First-principles data

Holes in CuGa3P2Se2 (P-4m2, #115) was studied in r2SCAN + spin-orbit coupling (remark: The undoped crystal's own electrons and holes change the coefficient by 10 μV/K or more up to 10¹⁹ per cm³ at 900 K, and the second set's often at heavier doping and lower temperature too. Those values hang on the gap, and on giving electrons and holes the same relaxation time. r2SCAN usually makes a gap too narrow. HSE06 gives these bands a gap of 1.53 eV), where its thermoelectric power (TEP) at 900 K with doping of 1e+18 per cubic centimetre equals 142 μV/K, its thermoelectric power (TEP) at 900 K with doping of 1e+19 per cubic centimetre equals 530 μV/K, its thermoelectric power (TEP) at 900 K with doping of 1e+20 per cubic centimetre equals 347 μV/K and its thermoelectric power (TEP) at 900 K with doping of 1e+21 per cubic centimetre equals 162 μV/K.

HfCl4 (P2/c, #13) was studied in r2SCAN+rVV10, where its electron effective mass equals 3.30 m₀.

Within r2SCAN+D3, c-Si (remark: without LO-TO splitting) is found to have a maximum zone-center phonon frequency (no LO-TO splitting) of 524 cm^-1. Experiment gives it a highest zone-centre phonon of 520 cm⁻¹ (diamond cubic, single crystal, micro-Raman).

Within PBEsol, Sr2TaNbO7 (Cm) (-3% biaxial strain in the (001) plane) is found to have a lowest zone-center optical phonon frequency (negative if imaginary) of 61.09 cm^-1, a mean clamped-ion dielectric constant of 3.428 and a long-wavelength refractive index n∞ averaged over polarisation directions of 1.851.